Calculated properties

crystal, symmetry, case, observed, method, result
SrCa3Zn2N4, Amm2, -, -, DFT (PBEsol), mean linear thermal expansion coefficient at 300 K 11.28 10⁻⁶/K; mean Grüneisen parameter at 300 K 1.286; heat capacity at constant pressure at 300 K 213.8 J/(mol K); entropy at 298.15 K 248.0 J/(mol K)
NaAgGa2Se4, I-4, element: Ag, -, "a learned potential, harmonic, at constant volume, on a structure that the potential relaxed and DFT didn't", harmonic heat capacity at 298 K by a learned potential 188.8 J/(mol K)
RbBeAuS2, Cccm, -, -, "r²SCAN, harmonic", ratio of the lowest phonon gap's upper edge to its lower (1 if there is no gap) by r2SCAN 1.12; zero-point energy by r2SCAN 40.9 meV per atom; vibrational entropy at 298 K by r2SCAN 168.5 J/(mol K)
Al2SiCN2, P6_3mc, -, -, "a learned potential, harmonic, on a structure that the potential relaxed and DFT didn't", ratio of the lowest phonon gap's upper edge to its lower (1 if there is no gap) by a learned potential 1.09; zero-point energy by a learned potential 103.8 meV per atom; vibrational entropy at 298 K by a learned potential 55.8 J/(mol K)
ε-iron monosilicide (FeSi), -, external pressure of 16 GPa, "FeSi (P213) at ambient pressure: linear thermal expansion coefficient 15.7 10⁻⁶/K (polycrystal, 273 K, dilatometry), heat capacity 11.6 cal/(mol K) (293 K), standard entropy 11 cal/(mol K) (298 K)", DFT (PBEsol), lowest optical phonon at the zone centre (negative if imaginary) 227.3 cm⁻¹; mean linear thermal expansion coefficient at 300 K 5.242 10⁻⁶/K; mean Grüneisen parameter at 300 K 1.511; heat capacity at constant pressure at 300 K 39.94 J/(mol K); entropy at 298.15 K 33.16 J/(mol K)
gillardite (Cu3Ni(OH)6Cl2), -, -, -, "r²SCAN, harmonic", "vibrational entropy at 298 K by r2SCAN 292 J/(mol K); lowest phonon among the waves that double the cell (negative if imaginary) by r2SCAN 48 cm⁻¹; highest phonon at Γ without the LO shift by r2SCAN 3507 cm⁻¹; mean phonon frequency by r2SCAN 769 cm⁻¹; zero-point energy by r2SCAN 143.1 meV per atom; most imaginary phonon (negative, or 0 if there is none) by r2SCAN 0 cm⁻¹"
Heusler ScPd2Al, -, -, -, DFT (PBEsol), lowest optical phonon at the zone centre (negative if imaginary) 101.1 cm⁻¹; mean linear thermal expansion coefficient at 300 K 13.15 10⁻⁶/K; mean Grüneisen parameter at 300 K 2.283; heat capacity at constant pressure at 300 K 97.68 J/(mol K); entropy at 298.15 K 140.04 J/(mol K)
CaCl2, Fm-3m, -, "CaCl2 (Pnnm): linear thermal expansion coefficient 22.3 10⁻⁶/K (300 to 463 K), standard entropy 108.4 J/(mol K) (298 K); CaCl2 (orthorhombic C35, Pnnm): heat capacity 72.61 J/(mol K) (298 K)", DFT-LDA, lowest optical phonon at the zone centre (negative if imaginary) 176.2 cm⁻¹; mean linear thermal expansion coefficient at 300 K 21.88 10⁻⁶/K; mean Grüneisen parameter at 300 K 1.946; heat capacity at constant pressure at 300 K 73.56 J/(mol K); entropy at 298.15 K 100.95 J/(mol K)
monoclinic nickel(II) tungstate (NiWO4), -, -, "standard entropy 118 J/(mol K) (monoclinic, 298 K), heat capacity 29.1 cal/(mol K)", "harmonic phonons (r²SCAN+U, with PBEsol+U's Born charges)", ratio of the lowest phonon gap's upper edge to its lower (1 if there is no gap) by r2SCAN+U 1; zero-point energy by r2SCAN+U 73.2 meV per atom; vibrational entropy at 298 K by r2SCAN+U 106.2 J/(mol K); harmonic heat capacity at 298 K by r2SCAN+U 109.8 J/(mol K)
ScAl2N3, P3m1, -, -, DFT (PBEsol), lowest optical phonon at the zone centre (negative if imaginary) 118.1 cm⁻¹; mean linear thermal expansion coefficient at 300 K 3.023 10⁻⁶/K; thermal expansion coefficient across the c axis at 300 K 3.089 10⁻⁶/K; thermal expansion coefficient along the c axis at 300 K 2.890 10⁻⁶/K; mean Grüneisen parameter at 300 K 0.676; heat capacity at constant pressure at 300 K 100.20 J/(mol K)
half-Heusler ZrIrSb, -, element: Sb, -, "PBEsol, harmonic", ratio of the lowest phonon gap's upper edge to its lower (1 if there is no gap) by PBEsol 1.07; zero-point energy by PBEsol 29.7 meV per atom; vibrational entropy at 298 K by PBEsol 101.1 J/(mol K); mean frequency of Sb's vibrations by PBEsol 156 cm⁻¹; mean force constant of Sb by PBEsol 188 N/m; root-mean-square displacement of Sb along one axis at 0 K by PBEsol 0.0315 Å
NiCuAl2, R3m, -, -, DFT (PBEsol), lowest optical phonon at the zone centre (negative if imaginary) 101.2 cm⁻¹; mean linear thermal expansion coefficient at 300 K 16.17 10⁻⁶/K; mean Grüneisen parameter at 300 K 2.057; heat capacity at constant pressure at 300 K 94.68 J/(mol K); entropy at 298.15 K 114.68 J/(mol K)